Calculated properties

According to HSE06 hybrid DFT, Ba8ZrTi7O24 (I4mm) has a mass density of 6.05 g cm⁻³ and a decomposition energy (negative if stable) of 6 meV atom⁻¹.

According to r2SCAN meta-GGA, MgZrFe$_{4}$ (F-43m, no. 216) has a reflectivity for light of wavelength 450 nm of 47 %, a reflectivity for light of wavelength 550 nm of 56 %, a reflectivity for light of wavelength 633 nm of 56 % and a reflectivity for light of wavelength 650 nm of 56 %.

According to PET-OMAD-S (machine-learned potential), SrAlSn3 (I4mm) (remark: doubtful: this method may have relaxed the cell to another structure than the given one; without LO-TO splitting) has a highest Γ-point phonon frequency of 273 1/cm.

At the r2SCAN meta-GGA level, pyrite-type manganese diselenide shows a valence-band separation E$_{v1}$ − E$_{v2}$ within the VBM spin channel of 0.28 eV.

At the HSE06 hybrid DFT level, interstitial F (F$_{i}$) in scheelite-type SrZnF$_{4}$ (remark: further charges may be stable) shows a charge-state transition level (0/−) referenced to the VBM of 1.14 eV and a charge-state transition level (0/−) under the CBM of 6.47 eV.

At the r2SCAN+rVV10 level, Tl$_{2}$LaHoS$_{4}$ (P2/m, no. 10) shows a m$_{h}$* (⊥ ab plane) of 0.24 m₀, a hole effective mass along b of 0.62 m₀ and a hole mass along the a-axis of 0.62 m₀.

At the r2SCAN+rVV10 level, C$_{6}$H$_{20}$Br$_{2}$N$_{2}$O$_{2}$ (P-1, no. 2) shows an elastic stiffness C11 of 25.2 GPa, an elastic stiffness C12 of 13.6 GPa, an elastic stiffness C13 of 11.0 GPa, an elastic stiffness C22 of 31.9 GPa, an elastic stiffness C23 of 7.8 GPa and an elastic stiffness C33 of 30.1 GPa.

According to HSE06 hybrid DFT, bromellite (beryllia) has a stiffness matrix element C33 of 502 GPa, a stiffness matrix element C44 of 149 GPa and a stiffness matrix element C66 of 168 GPa. Measurements on it find a C33 of 491.6 GPa (single crystal, 300 K), a C44 of 147.7 GPa (wurtzite, single crystal, 298 K, adiabatic) and a C66 of 167 GPa (from X-ray data).

At the r2SCAN+rVV10 level, C7H11NO4S (P-1) shows a first-order pressure coefficient of the electronic gap of -88.9 meV/GPa, a calculated dE_g/d ln V of 1.27 eV, a calculated slope of the minimum direct gap vs. ln(V/V$_{0}$) of 1.27 eV and a bulk modulus (K) of 14.2 GPa.

At the r2SCAN+rVV10 level, the 119Sn Mössbauer spectrum of SnBiSb (P3m1, no. 156) shows a δ(Sn) relative to CaSnO$_{3}$ or SnO$_{2}$ of 2.47 mm/s, a ΔE$_{Q}$(Sn) of 0.01 mm/s, a V$_{zz}$ at the Sn nucleus of -0.085 ×10²¹ V/m² and a Sn quadrupolar asymmetry parameter η$_{Q}$ of 0.00.

At the r2SCAN+rVV10 level, hexagonal NbN(10-10) on cubic RuS$_{2}$(100) (remark: this method failed a lab check: work of separation) shows an ideal work of separation of 0.64 J m-2.

According to r2SCAN meta-GGA, Ba$_{2}$BiNbO$_{6}$ (R-3, no. 148) has an electron effective mass of 0.63 m₀.

At the r2SCAN+U level, CsRb$_{2}$NpBr$_{6}$ (P2$_{1}$/c, no. 14) shows a formation energy per atom of -2.0 eV atom⁻¹.

According to r2SCAN meta-GGA, Ti$_{2}$InC MAX phase (-2.25% axial strain in the [0001] direction) has a frequency of the lowest Γ-point optical mode (negative values denote imaginary frequencies) of 71.93 1/cm.

At the r2SCAN meta-GGA level, Ca$_{8}$Sb$_{5}$O$_{2}$I (I422, no. 97) shows a formation energy per atom of -1.6 eV atom⁻¹.

At the r2SCAN meta-GGA level, Cs3LiIrO4 (C2/c) shows a mean Ir spin magnetic moment including the spin polarization it induces of 3 Bohr magnetons.